Simulation summary

Q: What does AM05 give for Ta4InC2As (P-6m2)?
A: The density of states within about 0.2 eV of the Fermi level is 0.381 states/eV per atom.

Task: estimate the DFT (PBEsol) result for MAX-phase Ti2GaN (+2.25% uniaxial deformation along [0001], cell otherwise fixed).
Answer: density of states within about 0.2 eV of the Fermi level 0.416 states/eV per atom, energy relative to the unstrained cell 5.769 meV/atom and uniaxial stress, positive in tension 6.339 GPa

Task: estimate the r2SCAN meta-GGA result for NpNi2Ge2 (I4/mmm) (remark: not the ground state).
Answer: density of states within about 0.2 eV of the Fermi level 1.006 states/eV per atom, spin polarisation near the Fermi level -3.60 % and largest spin moment on one atom 3.752 μB

Q: What does HSE12s give for the (001) surface plane of Ba8AuIn2 (C2/m) (7.6 Å thick film)?
A: The density of states within about 0.2 eV of the Fermi level is 1.020 states/eV per atom.

Task: estimate the HSE06 hybrid DFT result for ZrIrNiSn (R3m) (under uniaxial strain of -2.4% in the [11-20] direction).
Answer: density of states within about 0.2 eV of the Fermi level 0.478 states/eV per atom and mean Fermi velocity 5.054 10⁵ m/s

Task: estimate the WC result for Fe3Ge (Fm-3m).
Answer: density of states within about 0.2 eV of the Fermi level 0.786 states/eV per atom, mean Fermi velocity 2.680 10⁵ m/s, spin polarisation near the Fermi level -15.43 % and largest spin moment on one atom 2.514 μB
In the lab, Fe3Ge (Pm-3m) shows an ordered moment of 2.2 μB (for Fe, magnetization and Mossbauer spectroscopy).

Task: estimate the HSE06 hybrid DFT result for a (110) slab of TiPt2Al (about 8 Å thick, with indium in place of the outermost aluminum).
Answer: density of states within about 0.2 eV of the Fermi level 0.393 states/eV per atom, spin polarisation near the Fermi level -2.41 % and largest spin moment on one atom 0.809 μB

Q: What does WC give for InPt2Te3 (P-3m1)?
A: The density of states within about 0.2 eV of the Fermi level is 0.417 states/eV per atom.

Task: estimate the DFT-LDA result for WIrO4 (Cmmm) ((100) in-plane biaxial strain of -1%).
Answer: density of states within about 0.2 eV of the Fermi level 0.255 states/eV per atom, energy relative to the unstrained cell 4.645 meV/atom and mean in-plane stress, positive in tension -7.289 GPa

Task: estimate the TM result for Mo2PtNi (Pmmm).
Answer: density of states within about 0.2 eV of the Fermi level 0.852 states/eV per atom and mean Fermi velocity 3.524 10⁵ m/s

Q: What does TM give for CoPdS3 (R3c)?
A: The density of states within about 0.2 eV of the Fermi level is 0.630 states/eV per atom.

Task: estimate the HSE06 hybrid DFT result for molybdenum mononitride (P6_3/mmc) (pressurized to 1.5 GPa).
Answer: density of states within about 0.2 eV of the Fermi level 0.274 states/eV per atom

Q: What does DFT-LDA give for MnCo2In3 (Cmmm)?
A: The density of states within about 0.2 eV of the Fermi level is 0.854 states/eV per atom, the spin polarisation near the Fermi level is -48.91 % and the largest spin moment on one atom is 2.975 μB.

Q: What does rMS-RPBEl give for MgNbCuNi (F-43m) (at the lattice parameters of MgNbIrNi)?
A: The density of states within about 0.2 eV of the Fermi level is 0.493 states/eV per atom, the mean Fermi velocity is 2.827 10⁵ m/s and the largest spin moment on one atom is 0.000 μB.

Q: What does mBEEF give for ScPtLi2 (P4/mmm) (at 10 GPa)?
A: The density of states within about 0.2 eV of the Fermi level is 0.582 states/eV per atom and the mean Fermi velocity is 4.113 10⁵ m/s.

Q: What does DFT-LDA give for BaRhAl4Si2 (P4/mmm)?
A: The density of states within about 0.2 eV of the Fermi level is 0.248 states/eV per atom.

Task: estimate the SOGGA result for SrAg2P2 (I4/mmm).
Answer: density of states within about 0.2 eV of the Fermi level 0.374 states/eV per atom

Q: What does r2SCAN meta-GGA give for AuZn5 (P-62m) (at 2.5 GPa)?
A: The density of states within about 0.2 eV of the Fermi level is 0.156 states/eV per atom.

Q: What does MS2 give for Sc4PAsBi2 (P2/m) (at 1 GPa)?
A: The density of states within about 0.2 eV of the Fermi level is 0.250 states/eV per atom.

Q: What does OFR2 give for WOBr3 (C2/m) (+2% uniaxial strain along [100], other dimensions held)?
A: The density of states within about 0.2 eV of the Fermi level is 0.940 states/eV per atom.

Q: What does OFR2 give for RhIn2 (Fm-3m)?
A: The density of states within about 0.2 eV of the Fermi level is 0.513 states/eV per atom and the mean Fermi velocity is 8.501 10⁵ m/s.

Q: What does r2SCAN+rVV10 give for Ca2Mg3Pd2 (C2/m)?
A: The density of states within about 0.2 eV of the Fermi level is 0.477 states/eV per atom.

Task: estimate the MGGAC result for Ga3NPSb (P3m1) (+0.75% shear strain between [0001] and [11-20]).
Answer: density of states within about 0.2 eV of the Fermi level 0.130 states/eV per atom

Q: What does TASK give for Nb5Mn (P4/mmm)?
A: The density of states within about 0.2 eV of the Fermi level is 0.868 states/eV per atom.